First-principles data

crystal; symmetry; case; measured; functional; average volume per atom [Å³/atom]
ordered LaAs0.5Sb0.5; P63/mmc; -; -; r2SCAN+rVV10; 32.6
WTa3Te8; P-6m2; -; -; r2SCAN+rVV10; 27.2
CdFe16Ge7O32; Cm; -; -; r2SCAN+U; 10.8
YMn2Co; P2/c; -; -; r2SCAN meta-GGA; 16.9
BaSeP2O8; C2/m; -; -; SevenNet-0 (machine-learned potential); 14.4
CdInSbTe; R3m; -; -; PET-OMat-S (machine-learned potential); 36.6
Ho5Mg24; I-43m; -; -; r2SCAN meta-GGA; 24.3
C6H6BrN; P21/m; at 3 gigapascals; C6H6BrN (P21/m) at ambient pressure: volume = 11.43 Å³/atom (120 K, diffraction); HSE06+D3(BJ); 9.3
β-zinc pyrovanadate; C2/m; -; volume = 12.71 Å³/atom (diffraction); DFT (PBEsol); 12.0
Nb3Ir2In3; P-62m; -; -; r2SCAN meta-GGA; 18.3
Ta2WO8; Cm; biaxially strained by +2.25% in the (001) plane; -; HSE06 hybrid DFT; 14.2
Zr2Fe3W; R-3m; -; -; r2SCAN+rVV10; 15.6
CuPtPSe2; Cmc21; -; -; r2SCAN meta-GGA; 18.5
Zr2InN; P63/mmc; -; -; r2SCAN meta-GGA; 17.5
AlB6As7; R3; -; -; DFT (PBEsol); 14.8
LaBi3Fe4O12; Pm; -; -; r2SCAN+U; 12.1
wadsleyite (dimagnesium silicate); Imma; at 5 gigapascals; Mg2SiO4 (Imma) at ambient pressure: volume = 9.62 Å³/atom (diffraction); DFT (PBEsol); 9.4
Ta2NbRe; Fm-3m; -; -; r2SCAN meta-GGA; 16.9
Sr3SSe2; P-3m1; -; -; HSE06 hybrid DFT; 29.7
ZrPtNi3Pd; Cc; -; -; EAM (force field); 13.8
TaMoNiAl9; R3; at 20 gigapascals; -; PET-OMat-S (machine-learned potential); 13.5
Na6GaGe2; C2/m; -; -; r2SCAN+rVV10; 27.1
BaHI (barium hydride iodide); P4/nmm; -; volume = 28.73 Å³/atom (diffraction); PET-MAD-S 1.6 (machine-learned potential); 29.0
LaH2Br; R-3m; at 1.5 GPa; -; DFT-LDA; 16.8
ordered In0.5Ga0.5Sb0.75As0.25; P3m1; biaxially strained by -1.5% in the (0001) plane; -; DFT (PBEsol); 29.4
Ba3Te2; R-3m; -; -; r2SCAN+rVV10; 50.5
Fe2CuAl3; P4/mmm; -; -; r2SCAN meta-GGA; 12.3
CrUMoO6; P-31c; -; -; r2SCAN+U; 12.0
NbRhCu2Ni2; Imm2; -; -; r2SCAN meta-GGA; 12.3
DyAuGe; P63mc; -; volume = 20.46 Å³/atom (diffraction); r2SCAN meta-GGA; 20.7
FeAu2In; Pmmm; +3% axial strain in the [100] direction; -; r2SCAN meta-GGA; 17.4
RhSb3; Im-3; -; volume = 24.59 Å³/atom (diffraction); r2SCAN meta-GGA; 25.2